NiPd₃Au₂Zn₂ in Fmmm | PBEsol+DMFT | largest long-lived d-shell local moment in the paramagnetic state 0.790 Bohr magnetons | maximum equal-time d-shell moment 1.018 Bohr magnetons
InB₆Sb₇ in R3 | PBEsol | heat of formation 0.41 eV/atom
Ag₁₀Si₃S₁₁ in P1̄, H at an interstitial site (Hᵢ) | DD-RSH-CAM | trap level E_t − E_v (-1/+1) 1.62 eV | trap depth E_c − E_t (-1/+1) 0.79 eV
Cd₃HgSTe₃ in P3m1 | LDA | lowest Γ-point phonon frequency excluding acoustic modes (imaginary reported as negative) 20.15 1/cm
Rh(111) deposited on CaWO₄(001) | r2SCAN+rVV10 (remark: this method failed a lab check: a work of adhesion's change between two substrates) | interfacial work of separation 0.82 J m-2 | min(W_sep, 2γ_metal) 0.82 J m-2 | contact angle (CA) 134 deg
AgIn(SeO₄)₂ in C2/m, holes | HSE06 with spin–orbit coupling (remark: The holes are so heavy that they may hop rather than move in bands, which the calculation assumes) | Seebeck coefficient α for a doping density of 1e+18/cm³ at 900 K 807 μV/K | Seebeck coefficient α for a doping density of 1e+19/cm³ at 900 K 609 μV/K | Seebeck coefficient α for a doping density of 1e+20/cm³ at 900 K 410 μV/K | Seebeck coefficient α for a doping density of 1e+21/cm³ at 900 K 208 μV/K
inverse spinel nickel ferrite in Imma | r2SCAN+U | calculated direct gap E_g^dir 2.35 eV
CaAg₂SiSTe₃ in Cm | r2SCAN | hole effective mass (harmonic mean over directions) 0.503 mₑ
Mg₂YAs₂ in P3̄m1 | M06-SX | D(E) averaged from about 0.2 eV below to about 0.2 eV above E_F 0.242 states/eV per atom
NaBeMnF₅ in P1̄ | r2SCAN+U | maximum atomic magnetic moment μ_max 4.20 Bohr magnetons | volume magnetization μ_0M 0.00 T | energy gain of the FM state over the most stable alternative spin configuration -8 meV per magnetic atom
triclinic tungsten trioxide, F at an interstitial site (Fᵢ) | r2SCAN, against HSE06's band edges | E_C − E_D 1.68 eV | acceptor ionization energy ΔE_A from the valence band edge 1.30 eV | depth of the deepest CTL from the closest band edge 1.30 eV
Eu₃Ag₂ in P4/mbm | r2SCAN | hyperbolic bandwidth 0.00 eV | absorptive part ε_2 of the interband dielectric function averaged from 800 to 2500 nm 36
Sr₁₆Co₂Fe₆Mo₈O₄₅ in P1 | r2SCAN+U (remark: One compound that might be among its lowest competing phases, Sr20CoFe9Mo10O60 (from the Materials Project, space group P-1, with 200 atoms in its primitive cell), went uncalculated, so the energy above the hull may be too low) | E_above_hull 64 meV/atom
Zn₂PSb₃ in Cmc2₁ | r2SCAN | a-axis length 12.79 angstrom | lattice parameter b 7.314 angstrom | c lattice constant 7.027 angstrom | density ρ 5.326 g/cm^3 | average nearest-neighbour interatomic distance 2.576 angstrom | Sb–neighbour distance averaged over the 4 closest atoms 2.612 angstrom
Zn₄B₆O₁₂Te in I4̄3m, calculated at 300 K | r2SCAN | κ_lat without phonon-isotope scattering 15 W m-1 K-1 | C_V 2.39 MJ/(m³ K) | anharmonic phonon linewidth as a percentage of phonon frequency (weighted by heat capacity) 0.99 | cubic force at classical thermal amplitudes (% of harmonic) 12
CdZn₂Te₃ in Cc | r2SCAN+rVV10 | max. phonon frequency 200 1/cm | highest longitudinal-optic mode frequency at the Brillouin zone centre 200 1/cm | average phonon frequency ⟨ω⟩ 119 1/cm | Debye temperature Θ_D based on the mean phonon frequency ⟨ω⟩ 228 K | max. phononic bandgap width 8 1/cm | zero-point vibrational energy (ZPVE) 22.1 meV/atom
Ag5Al2 in C2/m | r2SCAN | absorptive part of the interband relative permittivity at 3 eV 8.8 | absorptive part of the interband relative permittivity at 5 eV 3.5
Np₂BrF₆ in C2/m, 237Np Mössbauer spectrum | r2SCAN | δ_IS (Np, rel. to NpAl₂) 16 mm/s
amorphous (SiO₂)₀.₆₃(ZnO)₀.₁₉(TiO₂)₀.₁₈ | r2SCAN+rVV10 (remark: a learned potential made the glass) | density ρ 2.89 g/cm^3
Cu₈TeS₄ in Cm | r2SCAN | NN Cu–S separation 2.19 angstrom | NN Cu–Te separation 2.59 angstrom
CsTl2SbO4 in Pmn21 | r2SCAN+rVV10 | electric field gradient (EFG) V_zz at cesium nuclei -7.71 ×10²¹ V/m² | asymmetry parameter of the electric field gradient at Cs 0.62 | size of the Cs NMR quadrupolar coupling C_Q 0.640 MHz | frequency of the uppermost Cs NQR line 0.131 MHz | electric field gradient (EFG) V_zz at thallium nuclei -9.26 ×10²¹ V/m² | asymmetry parameter of the electric field gradient at Tl 0.32
TaVN₃ in Pnma | r2SCAN | net magnetic moment μ 0.00 μB per atom
ScV2Ga4 in I4/mmm | r2SCAN | electric field gradient (EFG) V_zz at scandium nuclei 3.08 ×10²¹ V/m² | asymmetry parameter of the electric field gradient at Sc 0.00 | size of the Sc NMR quadrupolar coupling C_Q 16.4 MHz | frequency of the uppermost Sc NQR line 3.51 MHz | electric field gradient (EFG) V_zz at vanadium nuclei -4.82 ×10²¹ V/m² | asymmetry parameter of the electric field gradient at V 0.00
ScGa on 4H-SiC(0001) | r2SCAN | γ_int 1.31 J m-2